DFT results

[DFT (PBEsol)] rock-salt ScAs in Fm-3m, cubic, at 2 gigapascals: room-temperature resistivity = 13.0 μΩ·cm [measured: ScAs (Fm-3m) at ambient pressure: resistivity = 219 μΩ cm (powder, 300 K, four-lead)]
[DFT (PBEsol)] WTa3 in P4/mmm, tetragonal, same cell size and shape as WMo3: room-temperature resistivity = 6.8 μΩ·cm
[DFT (PBEsol)] ZrGeSb in P4/nmm, tetragonal, same cell size and shape as TiGeSb: room-temperature resistivity = 13.1 μΩ·cm
[DFT (PBEsol)] D022 HfAl3 in I4/mmm: room-temperature resistivity = 9.9 μΩ·cm